Simulation summary

Compound, Symmetry, Case, Functional, Remark, Result, experiment
Gd1 La1 Rh2 Sn4, Amm2, -, r²SCAN, -, formation energy per atom -0.76 eV/atom, -
LiMgPd, P4/nmm, -, r²SCAN, -, ρ 4.63 g/cm^3; energy relative to competing phases 95 meV atom⁻¹; cohesive energy 2.85 eV/atom; Fermi-level density of states 0.30 per eV per atom, -
strontium hydroxyfluoride, Pmn2₁, -, r²SCAN, -, calculated bandgap 5.28 eV, -
Mn1 Na2 Se4, I4̄2d, -, r²SCAN, -, volume per atom 26.3 Å^3/atom, -
P1 Pb1, I4mm, -, r²SCAN, -, net spin moment 0.00 μB/atom, -
Ag3CuBr4, Pm-3m, -, r2SCAN+rVV10, -, net spin moment 0.00 μB/atom, -
Be5 Mn9 Si13, I4mm, -, GGA-PBEsol, -, formation energy per atom -0.47 eV/atom, -
B6 Mg1 V1 W1, R3m, -, GGA-PBE, -, volume per atom 8.6 Å^3/atom, -
Ca1 F6 Mg2, P3̄1m, ion: Mn2+, "a hybrid's calculation of manganese's light (HSE06 ΔSCF on r2SCAN+U's structure, scaled to measurement)", -, Mn²⁺ emission energy 2.08 eV, -
ordered Si₀.₅Ge₀.₅, P3̄m1, uniaxial strain ε = -3% along [0001], GW (G0W0@PBE), "doubtful: the step to a band edge, which was taken from another method's bands, may not hold here", calculated bandgap 0.63 eV, "Si0.5Ge0.5 (alloy, amorphous): optical gap 1.43 eV (film, hydrogenated a-Si,Ge:H, about 50 at.% Ge, magnetron sputtered, Tauc plot)"
Hg₂P₂O₇·2H₂O, P1̄, -, DD-RSH-CAM with spin-orbit coupling, -, calculated bandgap 5.75 eV, -
bismuth chloride, P6₃22, -, r2SCAN+D4, -, net spin moment 0.00 μB/atom, -
yttrium metaborate, C2, -, HSE06, -, calculated bandgap 6.74 eV, -
bismuth trifluoride, Fm3̄m, -, r²SCAN, -, ρ 9.49 g/cm^3; energy relative to competing phases 224 meV atom⁻¹; cohesive energy 3.62 eV/atom, "density 8.3 g/cm³ (cubic, 298 K); BiF3 (phase not stated): cohesive energy 3.47 eV per atom (heats of formation)"
Ba2RuTaO6, P4/mmm, -, MACE-MPA-0 (machine-learned potential), -, softest optical mode frequency at q = 0 (negative if unstable) 87.09 1/cm, -
montroydite (mercuric oxide), Pnma, -, r²SCAN, -, electronic part of the relative permittivity at the r²SCAN level 5.56, -